{"formula": "BaCuAs (barium copper arsenide)", "sg": "I4₁md, No. 109", "xc": "TASK", "theoretical E_g^dir [eV]": 0.613}
{"formula": "YMoN₃ (yttrium molybdenum nitride)", "sg": "Ama2, No. 40", "xc": "M06-2X", "theoretical E_g^dir [eV]": 5.143}
{"formula": "cristobalite-type germanium(IV) oxide", "sg": "P4₁2₁2, No. 92", "xc": "evGW@r²SCAN", "theoretical E_g^dir [eV]": 7.588, "measured": "GeO2 (rutile, P42/mnm): band gap = 4.6 eV"}
{"formula": "copper selenophosphate", "sg": "I4̄2m, No. 121", "xc": "DFT-r2SCAN", "theoretical E_g^dir [eV]": 0.301, "measured": "Cu3PSe4 (Pmn21): optical gap = 1.4 eV (at room temperature, by diffuse reflectance, on a powder)"}
{"formula": "K4AgCl5", "sg": "I4", "xc": "PBEsol+D3(BJ)", "theoretical E_g^dir [eV]": 2.975}
{"formula": "nitrosyl fluoride", "sg": "P2₁2₁2₁, No. 19", "case": "under an applied pressure of 4.5 GPa", "xc": "DD-r²SCANH", "remark": "doubtful: the cells may differ in a second way, such as a distortion that only some of them made, so their differences needn't come from the stated change", "theoretical E_g^dir [eV]": 5.877}
{"formula": "cuprous azide", "sg": "I4₁/amd, No. 141", "case": "under an applied pressure of 2 GPa", "xc": "DSH", "theoretical E_g^dir [eV]": 2.483, "measured": "CuN3 (I41/a) at ambient pressure: band gap = 4.17 eV"}
{"formula": "InAl₅Sb₆ (indium aluminum antimonide)", "sg": "R3, No. 146", "xc": "DFT-HSE06", "theoretical E_g^dir [eV]": 1.455}
{"formula": "Br1 Cl5 Cs1 Ge1 Tl1", "sg": "Imm2, No. 44", "xc": "rSCAN", "theoretical E_g^dir [eV]": 1.995}
{"formula": "Hg2Zn3S2Te3", "sg": "Imm2", "case": "+1% uniaxial strain along [100]", "xc": "HSE12+SOC", "theoretical E_g^dir [eV]": 0.853, "ΔE vs. the undeformed cell [meV per atom]": 0.527, "tension-positive uniaxial stress [GPa]": 0.616}
{"formula": "Cd1 Pb3 S1 Se3", "sg": "Imm2, No. 44", "case": "+1% biaxial strain parallel to (001), zero out-of-plane strain", "xc": "rVV10", "theoretical E_g^dir [eV]": 1.065}
{"formula": "AuAlSe₂ (gold aluminum selenide)", "sg": "P4̄m2, No. 115", "xc": "r²SCAN+rVV10", "theoretical E_g^dir [eV]": 0.232}
{"formula": "ZrTi₂SnS₈ (zirconium titanium tin sulfide)", "sg": "P2/m, No. 10", "case": "+1.5% biaxial strain parallel to (001), zero out-of-plane strain", "xc": "HSE06+D3(BJ)", "theoretical E_g^dir [eV]": 1.251}
{"formula": "BaGaSnH", "sg": "P3m1", "case": "(11-20) surface, 11.3 Å film", "xc": "HISS+SOC", "theoretical E_g^dir [eV]": 1.014}
{"formula": "Cl1 H1 Pb1 Se1", "sg": "C2/m, No. 12", "xc": "rVV10", "theoretical E_g^dir [eV]": 1.708}
{"formula": "C₂H₆Cd", "sg": "P2₁/c, No. 14", "xc": "HSE06+D3", "theoretical E_g^dir [eV]": 5.078}
{"formula": "ordered Mg₁.₅Zn₀.₅OS", "sg": "C2, No. 5", "xc": "DSH", "theoretical E_g^dir [eV]": 4.501}
{"formula": "chalcopyrite magnesium silicon nitride", "sg": "I4̄2d, No. 122", "case": "under an applied pressure of 10 GPa", "xc": "DFT-HSE06", "theoretical E_g^dir [eV]": 5.036, "measured": "MgSiN2 (Pna21): smallest direct gap = 6.35 eV (film, optical transmittance)"}
{"formula": "Br4 I2 In1 Na1 Sr2", "sg": "P1, No. 1", "case": "under an applied pressure of 1 GPa", "xc": "DFT-HSE06", "theoretical E_g^dir [eV]": 4.068}
{"formula": "S", "sg": "Pnnm", "case": "+3% biaxial strain in the (001) plane", "xc": "GW (G0W0 from r²SCAN)", "theoretical E_g^dir [eV]": 4.043}
{"formula": "ordered In₀.₁₂₅Ga₀.₁₂₅Al₀.₇₅N", "sg": "P3m1, No. 156", "xc": "HISS", "theoretical E_g^dir [eV]": 3.027}
{"formula": "cinnabar (HgS)", "sg": "P3221", "case": "+1.5% uniaxial strain along [0001]", "xc": "DD-r²SCANH", "theoretical E_g^dir [eV]": 2.396, "measured": "unstrained HgS (P3121): band gap = 2.0 eV (red form)"}
{"formula": "ordered CuIn₀.₂₅Ga₀.₂₅Al₀.₅S₂", "sg": "Amm2, No. 38", "case": "+2% uniaxial deformation along [100], cell otherwise fixed", "xc": "PBE0-1/3", "theoretical E_g^dir [eV]": 3.217}
{"formula": "scandium monosilicate", "sg": "Pnma, No. 62", "xc": "DFT-HSE06", "theoretical E_g^dir [eV]": 6.173, "median of the energy distribution of optical transitions [eV]": 10.76}
{"formula": "C₂N₂H₅Cl", "sg": "Cmc2₁, No. 36", "case": "two-dimensional crystal, 3-layer-thick film", "xc": "HSE06+D3", "theoretical E_g^dir [eV]": 4.923}
{"formula": "CdIn2SiN4", "sg": "I-42m", "case": "at 15 GPa", "xc": "DFT-HSE06", "theoretical E_g^dir [eV]": 2.396}
{"formula": "YScIn₂N₄ (yttrium scandium indium nitride)", "sg": "P4mm, No. 99", "case": "-3% uniaxial deformation along [001], cell otherwise fixed", "xc": "DFT-PBEsol", "theoretical E_g^dir [eV]": 0.568}
{"formula": "cubic NO2", "sg": "Im-3", "xc": "DD-r²SCANH", "theoretical E_g^dir [eV]": 6.585, "median of the energy distribution of optical transitions [eV]": 9.874}
{"formula": "Sn₂TiO₄ (tin titanium oxide)", "sg": "P4₂/mbc, No. 135", "case": "+3% [110] uniaxial strain", "xc": "DD-RSH-CAM", "theoretical E_g^dir [eV]": 2.466, "measured": "Sn2TiO4 (P42/mbc): optical gap = 1.5 eV (roughly, the onset of the photovoltage, at an unstated temperature, by surface photovoltage spectroscopy, on a powder)"}
{"formula": "B1 barium monotelluride", "case": "under an applied pressure of 0.5 GPa", "xc": "B3PW91", "theoretical E_g^dir [eV]": 2.972}
{"formula": "C10H7N3", "sg": "P-1", "case": "+1.2% biaxial strain in the (010) plane", "xc": "rSCAN", "theoretical E_g^dir [eV]": 2.426}
{"formula": "Sr₂Sc₂O₅ (strontium scandium oxide)", "sg": "P4/mmm, No. 123", "xc": "DFT (LDA)", "theoretical E_g^dir [eV]": 1.962}